First-principles data

crystal, symmetry, case, method, remark, result, experiment
Co3Ni3Ir, P63/m, 193Ir Mössbauer spectrum, r²SCAN, -, isomer shift against Ir metal (Ir) 1.02 mm/s, -
Tl3TaS4, I-43m, -, PBEsol, -, volume 27.4 Å³ per atom, volume 28.20 Å³/atom (diffraction)
TiW31, Fm-3m, -, r²SCAN, -, net moment 0.00 μB per atom, -
As3S3O2, I4/mmm, -, SevenNet-0+D3(BJ) (machine-learned potential), -, energy of formation -0.38 eV per atom, -
CsAgF2, R-3m, on the lattice of RbAgF2, r²SCAN, -, static permittivity 3.8, -
Au5In, R32, -, r²SCAN, -, absorption of a small sphere in water (400 to 700 nm) 26 μm²/μm³; absorption of a small sphere in water (700 to 1350 nm) 1.7 μm²/μm³, -
Sc2PtSn, -, "(110) slab, about 9 Å thick (on the ordered crystal's own axes), with Y for the outermost Sc", PBEsol, -, density of states within about 0.2 eV of the Fermi level 0.360 states/eV per atom, -
Sr2Pd3Ge, R-3m, -, PBEsol, -, lowest optical phonon at the zone centre (negative if imaginary) 86.43 cm⁻¹, -
LiZn4As3, R-3m, -, r²SCAN, -, mean Bader basin volume (Li) 4.1 Å³; mean Bader basin volume (Zn) 15.3 Å³; mean Bader basin volume (As) 29.0 Å³, -
Zr4CuZn, I422, -, r²SCAN, -, interband ε2 (3 eV) 14; interband ε2 (5 eV) 7.5, -
Cs2ZnP2Se6, P-1, -, r2SCAN+rVV10, -, electron mass (at 29° from the normal to the ac plane) 0.51 m_e; electron mass (at 31° from the normal to the bc plane) 0.84 m_e; electron mass (at 8° from [11−1]) 1.5 m_e, -
WMoSiGe3, Cm, +0.5% uniaxial strain along [100], HSEsol, -, calculated band gap 0.00 eV, -
YAg(CO3)2, C2/c, CB electrons, r2SCAN + spin-orbit coupling, -, highest power factor over relaxation time (300 K) 3.9 ×10¹⁰ W/(m K² s); highest power factor over relaxation time (600 K) 10 ×10¹⁰ W/(m K² s); highest power factor over relaxation time (900 K) 18 ×10¹⁰ W/(m K² s), -
Sc2Co3Cu, R-3m, -, r²SCAN, -, mean Bader charge (Sc) 1.48 e; mean Bader charge (Co) -0.73 e; mean Bader charge (Cu) -0.77 e, -
Ta2Ru3Sn2, R3m, -, HSE06, -, calculated least direct gap 1.55 eV; calculated band gap with spin-orbit coupling 0.84 eV; calculated least direct gap with spin-orbit coupling 1.42 eV, -
In2Sb2O5Cl2, P-1, -, r2SCAN+rVV10, -, mean Bader basin volume (In) 12.5 Å³; mean Bader basin volume (Sb) 22.5 Å³; mean Bader basin volume (O) 14.7 Å³; mean Bader basin volume (Cl) 29.8 Å³, -
HfZr3Mo4Si4, Pm, -, AM05, doubtful: it includes the strain energy of another functional's geometry, energy of mixing from HfMoSi and ZrMoSi in the Pnma structure 0.430 meV/atom, -
K3FeAs2O6, P-3m1, -, r2SCAN+U, -, mean spins with what they induce (Fe) 5 μB, -
HfTaInAl, P4mm, -, PBEsol, doubtful, "mean Fermi velocity 4.179 10⁵ m/s; Drude plasma energy (along c) 3.726 eV; resistivity times mean free path, ρλ (along c) 23.45 10⁻¹⁶ Ω m²", -
H4SnNCl3, R3, -, rev-vdW-DF2, -, bulk modulus 16 GPa, -
ordered GeTe0.75Se0.25, R3m, Se vacancy defect, DD-RSH-CAM, -, transition level above valence band (+2/0) 0.08 eV; transition level below conduction band (+2/0) 0.27 eV, -
AgNiAuF6, P-31c, -, r2SCAN+U, -, elastic constant (C11) 100 GPa; elastic constant (C12) 73.0 GPa; elastic constant (C13) 46.3 GPa; elastic constant (C33) 45.5 GPa; elastic constant (C44) 17.5 GPa; elastic constant (C15) 5.0 GPa, -
LaAuZn2In, I-4m2, "Mg dopant on an In site, 1 in 5", HSE06, -, density of states within about 0.4 eV of the Fermi level 0.536 states/eV per atom, -
PdGeS, Pca21, electrons, r2SCAN + spin-orbit coupling, "The undoped crystal's own electrons and holes change the coefficient by 10 μV/K or more up to 10¹⁹ per cm³ at 600 K and up to 10²⁰ at 900 K, and the second set's often at heavier doping and lower temperature too. Those values hang on the gap, and on giving electrons and holes the same relaxation time. r2SCAN usually makes a gap too narrow. HSE06 gives these bands a gap of 0.46 eV", "highest power factor over relaxation time (with a coefficient of at least 100 microvolt per K, 300 K) 6.5 ×10¹⁰ W/(m K² s); highest power factor over relaxation time (with a coefficient of at least 100 microvolt per K, 600 K) 24 ×10¹⁰ W/(m K² s)", -